| Formula | Symmetry | System | experimental value | Functional | Result |
|---|---|---|---|---|---|
| orthorhombic Hf₂RuN₃ | Immm, No. 71 | - | - | DFT (PBEsol) | lowest Γ-point phonon frequency excluding acoustic modes (imaginary reported as negative) -104.2 cm-1 |
| tetragonal ScTaFeRu | P4mm, No. 99 | - | - | r2SCAN meta-GGA | size of the spin moment per tantalum atom with spin-orbit interaction included 0.17 Bohr magnetons; size of the spin moment per iron atom with spin-orbit interaction included 1.13 Bohr magnetons |
| orthorhombic LaLuO₃ | Pnma, No. 62 | - | - | r2SCAN meta-GGA | E above hull 0.0 meV atom⁻¹; cohesive energy 7.14 eV/atom; ρ 8.21 g cm⁻³ |
| tetragonal Ba₂ZrPbO₆ | P4/mmm, No. 123 | - | - | DFT (PBEsol) | ΔEf -2.61 eV/atom |
| 3R-Nb₂CS₂ | - | uniaxial strain ε = +0.8% along [112̄0] | unstrained Nb2CS2 (R-3m): volume 15.76 Å³/atom (diffraction) | rev-vdW-DF2 | volume 15.8 A^3/atom |
| tetragonal Ga₂AlP₂Bi | I4̄m2, No. 119 | - | - | PET-OMAD-S (machine-learned potential) | incompressibility 63 GPa |
| BaLaAu2Zn2 | P-3m1 | - | - | r2SCAN meta-GGA | bandgap calculated with spin–orbit coupling (SOC) 0.00 eV |
| monoclinic Nd₂(HPO₃)₃·H₂O | P2₁/c, No. 14 | - | - | r2SCAN meta-GGA | CB effective mass me* at 24° from the a* direction 4.2 mₑ; me* along b 10 mₑ; electron effective mass along a direction 3° from [101̄] 46 mₑ |
| tetragonal ScHfCu₄ | P4/mmm, No. 123 | - | - | r2SCAN meta-GGA | unscreened Drude ħω_p 3.76 eV; smallest principal Drude plasma energy ħω_p 2.29 eV; lowest plasmon excitation energy 13.19 eV; αs (opaque sample) 49 %; visible light transmittance of a 10 nm film 23 %; width of the energy range where the principal components of Re ε differ in sign 0.00 eV |
| tetragonal Sr₂Pt₃ZnSi₄ | P4̄m2, No. 115 | - | - | r2SCAN meta-GGA | optical dielectric constant (real part, 633 nm) -8.0; imaginary relative permittivity (2nk) at 633 nm 13 |
| hexagonal LuNi₅ | P6/mmm, No. 191 | - | volume 13.39 Å³/atom (diffraction) | r2SCAN meta-GGA | volume 12.9 A^3/atom |
| CaV4O9 | P4/n | at 600 K | - | r2SCAN+U | intragranular κ_lat along the a axis (grain size 100 nm) 4.2 W/(m·K); intragrain lattice thermal conductivity along b for a grain size of 100 nm 4.2 W/(m·K); intragranular κ_lat along the c axis (grain size 100 nm) 1.9 W/(m·K) |
| monoclinic CsKPdO₂ | C2/m, No. 12 | at the lattice parameters of KRbPdO₂ | - | r2SCAN meta-GGA | lowest Γ-point phonon frequency excluding acoustic modes (imaginary reported as negative) 62.35 cm-1 |
| monoclinic Ag₂Zn₄Ga₅ | C2/m, No. 12 | - | - | r2SCAN meta-GGA | occupation n_4p per Ga atom 2.5; mean energy of the filled gallium 4p states measured from the Fermi level -3.99 eV |
| Sc12Co6Ge | Im-3 | - | - | r2SCAN meta-GGA | magnetization M 0.03 μB/atom |
| orthorhombic TiRh₅ | Cmmm, No. 65 | - | - | HISS | N(E) within ~0.4 eV of EF 0.611 states/eV per atom |